Calculations on cubic K4Cl3F [Pm-3m, #221] with DFT (PBEsol) yield a theoretical density of 2.091 g/cm3, an average nearest-neighbour interatomic distance of 3.035 angstrom, an a-axis lattice constant of 6.071 angstrom, an avg. distance from Cl to its 6 NNs of 3.035 angstrom and an avg. distance from F to its 6 NNs of 3.035 angstrom.

With Boltzmann equation in PET-MAD, on a structure that the potential relaxed and DFT didn't, we obtain for trigonal Zn2CaP2 [P-3m1, #164] (temperature: 300) a MLIP-BTE ⟨κ_lat⟩ at 300 K of 6.55 W/mK, a κph at 300 K along the most thermally conductive direction, from the BTE using a machine learning potential (MLP) of 7.19 W/mK, a smallest eigenvalue of κ_lat (ML potential, phonon BTE, T = 300 K) of 5.28 W/mK, a κph anisotropy ratio (max/min, 300 K, MLFF + BTE) of 1.36, a mean lattice contribution to the thermal conductivity at 300 K with all elements monoisotopic (Boltzmann equation, machine-learnt potential) of 6.82 W/mK and an average phonon linewidth-to-frequency ratio at 300 K from the Boltzmann transport equation with a machine-learned interatomic potential of 2.2 %. In the lab, it shows a thermal conductivity of 3.3 W/(m K) (295 K, experimental lattice thermal conductivity).

Calculations on triclinic Fe3AsO6 [P1, #1] with r2SCAN+U yield a theoretical density of 5.46 g/cm3.

With r2SCAN+rVV10, we obtain for LiRaPo3 [Cmcm] an E_form of -0.99 eV/atom.

Calculations on cubic GaPtRhLi [F-43m, #216] with r2SCAN meta-GGA yield an E_form of -0.73 eV/atom.

With r2SCAN meta-GGA, we obtain for rhombohedral Mg2HfB6 [R-3m, #166] (remark: doubtful: it includes the strain energy of another functional's geometry) a MgB2–HfB2 mixing energy (P6/mmm endmembers as reference) of 64.94 meV atom⁻¹.

Calculations on cubic GaSrKH6 [F-43m, #216] with evGW0 yield a calculated band gap of 4.23 eV.

With PW91, we obtain for InGaN2 [P-4m2] (+2.4% uniaxial strain along [001]) a total energy per atom referenced to zero strain of 2.980 meV atom⁻¹ and a uniaxial tensile stress (negative in compression) of 3.073 GPa.

With r2SCAN+rVV10, we obtain for orthorhombic GaLuC [Cmcm, #63] a calculated band gap of 0.00 eV.

With r2SCAN+rVV10, we obtain for Ge2As4Te3 [P-3m1] a net spin moment of 0.00 μB/atom.

Calculations on tetragonal MgPb2Se2Te [I4/mmm, #139] with r2SCAN meta-GGA yield a calculated band gap of 0.74 eV.

Calculations on PbHfB2O6 [R-3] (temperature: 300) with Boltzmann equation in PET-OMat (on a structure that the potential relaxed and DFT didn't) yield a thermal-conductivity-weighted median phonon mean free path at 300 K from the BTE with a machine-learning interatomic potential of 4.4 nm.

With PBE+D3(BJ), we obtain for a 2D form of bismuth(III) telluride (bilayer, 0° twist, Te over deeper-lying Te) a bilayer binding energy of 0.445 J m⁻².

With PBEsol, of the electrons alone, at long wavelengths, we obtain for tetragonal Sr2Rb4Sb2O [I4/mmm, #139] a refraction index of 2.760 and a linear birefringence of 0.314.

With r2SCAN meta-GGA, we obtain for tetragonal anhydrous sodium sulfate [I-4, #82] an ε_inf of 2.07, a lowest optic-mode frequency ω_opt,min of 94 cm-1, a highest optical phonon frequency for q → 0 including the nonanalytic term of 1180 cm-1 and a reciprocal effective permittivity for polarons (1/ε∞ − 1/ε0) of 0.333.

Calculations on tetragonal ordered Hf0.25Zr0.25Ti0.5N [P4mm, #99] with DFT (PBEsol) yield a mean density of states in a window of roughly ±0.2 eV centred on EF of 0.386 states/eV per atom, an arithmetic mean of the Voigt and Reuss shear moduli of 170.6 GPa, a Hill-averaged Young's modulus of 423.8 GPa, a c11 of 500.4 GPa, a c12 of 215.0 GPa and a c13 of 117.2 GPa.

With r2SCAN meta-GGA, we obtain for tetragonal Mn4CSe2 [I4122, #98] a theoretical density of 5.06 g/cm3, an energy relative to competing phases of 370 meV atom⁻¹ and a cohesive energy Ec of 3.86 eV/atom.

Calculations on tetragonal TiCu2Rb2S4 [P42/mcm, #132] with r2SCAN meta-GGA yield a volume of 23.1 Å^3/atom. When TiCu2Rb2S4 (P42/mcm) is measured, the volume is 22.95 Å³/atom (153 K, diffraction).

With WC, we obtain for indium(III) phosphide (2 GPa) a volume of 24.6 Å^3/atom. Experiment gives InP (F-43m) at ambient pressure a volume of 25.27 Å³/atom (diffraction).

With HSE06 hybrid DFT, we obtain for spinel zinc aluminum selenide a calculated band gap of 2.50 eV. When ZnAl2Se4 (I-4) is measured, the band gap is 3.52 eV (13 K, optical energy gap).

With a learned potential, on a structure that the potential relaxed and DFT didn't, we obtain for Hf2O3F2 [Pbam] a mean atomic volume of the structure optimised with a machine-learned potential and not with DFT of 13.87 Å^3/atom, an E_f (MLIP energy and geometry, not DFT-relaxed) of -3.858 eV/atom and a MLP-predicted formation energy with respect to competing phases for a structure relaxed by the MLP only, without DFT of 99 meV atom⁻¹.

With r2SCAN+rVV10, we obtain for a 2D form of trigonal vanadium disulfide [P-3m1, #164] (thickness of 2 layers) a cleaving energy of 0.42 J m⁻².

With PBEsol+D3, we obtain for PbZnTe2 [P-6m2] (remark: doubtful: it includes the strain energy of another functional's geometry) an E_form of -0.06 eV/atom.

Calculations on cubic Ir3Co [Pm-3m, #221] with r2SCAN meta-GGA yield a theoretical density of 19.49 g/cm3, an energy relative to competing phases of 42 meV atom⁻¹, a cohesive energy Ec of 6.48 eV/atom and a DOS at the Fermi level of 0.90 per eV per atom.